Laboratory data

[experimental] Zn8P12N24Se2 (cubic, I-43m, Z = 1): volume of the unit cell = 559.3 Å³, or 12.16 Å³ per atom
[experimental] V2SnC (P63/mmc, Z = 2): volume of the unit cell = 103.3 Å³, or 12.92 Å³ per atom
[experimental] BaMg2Si2 (I4/mmm, 10 atoms per cell, diffraction): volume of the unit cell = 239.8 Å³, or 23.98 Å³ per atom
[experimental] AlAs (zinc blende, F-43m, 8 atoms per cell): volume of the unit cell = 179.3 Å³, or 22.41 Å³ per atom
[experimental] La2Hf2O7 (pyrochlore, Fd-3m, Z = 8): volume of the unit cell = 1249 Å³, or 14.20 Å³ per atom
[experimental] Rb3Cu8S6 (C2/m, 34 atoms per cell, diffraction): volume of the unit cell = 667 Å³, or 19.62 Å³ per atom
[experimental] NaIO4 (tetragonal, I41/a, Z = 4): volume of the unit cell = 339.7 Å³, or 14.16 Å³ per atom
[experimental] PbF2 (β, fluorite type, Fm-3m, 12 atoms per cell): volume of the unit cell = 208.2 Å³, or 17.35 Å³ per atom
[experimental] Ba10(VO4)6F2 (apatite, P63/m, Z = 1): volume of the unit cell = 741.9 Å³, or 17.66 Å³ per atom
[experimental] ThC (fcc, Fm-3m, 8 atoms per cell): volume of the unit cell = 152.3 Å³, or 19.03 Å³ per atom
[experimental] Cu12Sb4S13 (tetrahedrite, I-43m, 58 atoms per cell): volume of the unit cell = 1100 Å³, or 18.97 Å³ per atom
[experimental] PbSe (Fm-3m, Z = 4, powder diffraction file): volume of the unit cell = 230.1 Å³, or 28.77 Å³ per atom
[experimental] LaPd3 (Pm-3m, 4 atoms per cell, diffraction): volume of the unit cell = 75.91 Å³, or 18.98 Å³ per atom
[experimental] TlH4C6OF (Pccn, Z = 8, 298 K, diffraction): volume of the unit cell = 1290 Å³, or 12.41 Å³ per atom
[experimental] Fe3P2H8O12 (P21/c, 50 atoms per cell, 4 K, diffraction): volume of the unit cell = 446 Å³, or 8.92 Å³ per atom
[experimental] Ag (Fm-3m, 4 atoms per cell, 298 K): volume of the unit cell = 68.23 Å³, or 17.06 Å³ per atom